Computed values

Within HSE06, Br6 Na1 Pa1 Rb1 (P3̄1c) is found to have a calculated band gap of 3.39 eV.

Al1 Ge2 Sb1 (I4̄2d) (ε_biax = +1.6% in the (001) plane) was studied in QSGW, where its calculated band gap equals 0.73 eV.

Within HSE06, Ag2 Cd1 S3 Si1 Te1 (Cm) is found to have a calculated band gap of 1.50 eV.

rubidium metaphosphate (Immm) was studied in an optimally tuned hybrid with spin-orbit coupling, where its calculated band gap equals 9.14 eV.

As1 Be2 P3 Sn2 (C2) was studied in DD-r²SCANH with spin-orbit coupling, where its calculated band gap equals 1.48 eV.

Within HSE06, Au6 Ba2 Pt1 Zn1 (C2/m) is found to have a calculated band gap of 0.00 eV.

Within HSE06, Cl6 Cu2 Hg1 K2 (C2/m) is found to have a calculated band gap of 1.73 eV.

Experiment gives Na2MoO4 (Fd-3m) an optical gap of 4.57 eV (absorption edge from [F(R)hv]^2 plot, UV-Vis diffuse reflectance). Within HSEsol, sodium molybdate (Fd3̄m) is found to have a calculated band gap of 6.19 eV.

Within HSE06, Mn1 O2 S2 Sr2 Zn1 (P3m1) is found to have a calculated band gap of 3.26 eV.

Within r2SCAN, Au3 O12 Pd4 Y1 (Im3̄) is found to have a calculated band gap of 0.00 eV.

Ag1 Ga2 I1 Te3 (Cm) was studied in HSE06, where its calculated band gap equals 1.33 eV.

Within HSE06+D3, C₇H₃F₂N (P2₁/m) (pressurized to 3 GPa) is found to have a calculated band gap of 4.20 eV.

P6 Pu5 Y1 (C2/m) was studied in r2SCAN, where its calculated band gap equals 0.00 eV.

Within PBEsol, Br1 I1 N2 Pb4 (R3̄m) is found to have a calculated band gap of 0.00 eV.

Within r2SCAN, Hf2ZrAg (P4/mmm) is found to have a calculated band gap of 0.00 eV.

Within PBEsol, Gd3 O1 Zr1 (P4̄m2) is found to have a calculated band gap of 0.00 eV.

Se1 Te1 Zr1 (Cm) was studied in r²SCAN+D3(BJ) (remark: doubtful: the gap is so narrow that the bands may be crossed or inverted), where its calculated band gap equals 0.11 eV.

Cr1 Hf1 Se4 (P2/m) was studied in HSE06, where its calculated band gap equals 0.00 eV.

O12 Pu1 Rb2 U3 (R3̄m) was studied in HSE06, where its calculated band gap equals 3.21 eV.

Measurements on N2 O1 Ta1 Y1 (alloy, Pnma) find a band gap of 2.1 eV (diffuse reflectance). N2 O1 Ta1 Y1 (Ima2) was studied in PBEsol, where its calculated band gap equals 1.04 eV.

Ge2 Si2 Ta1 Ti1 (C2/m) was studied in r2SCAN, where its calculated band gap equals 0.00 eV.

Within HSE06, Hf2 Ni2 P3 (C2/m) is found to have a calculated band gap of 0.00 eV.

C₁₈H₁₂N₂O₂ (C2) was studied in GLLB-SC, where its calculated band gap equals 4.04 eV.

Within PBEsol, As1 Au2 In1 Se4 (P1) is found to have a calculated band gap of 0.60 eV.

Within HSE06, Ti3B3N (Cmcm) is found to have a calculated band gap of 0.00 eV.

Ag1 Pd1 (Pmmn) was studied in HSE06, where its calculated band gap equals 0.00 eV.

Within PBE, GdScO3 (Pnma) is found to have a calculated band gap of 3.34 eV.

Within HSE06, a chemically disordered alloy of BiₓEu₁₋ₓVO₄ (x = 0.25) (I4₁/amd) is found to have a calculated band gap of 2.99 eV.

Within HSE06, KTlReBr6 (P-31c) is found to have a calculated band gap of 2.69 eV.

As2 Bi2 Hf3 Ta1 (P3m1) was studied in r²SCAN+SOC, where its calculated band gap equals 0.00 eV.

Within HSE06, ZnGeO3 (C2/c) is found to have a calculated band gap of 3.87 eV.

Al3 Nb1 Pt2 (P4/mmm) was studied in HSE06, where its calculated band gap equals 0.00 eV.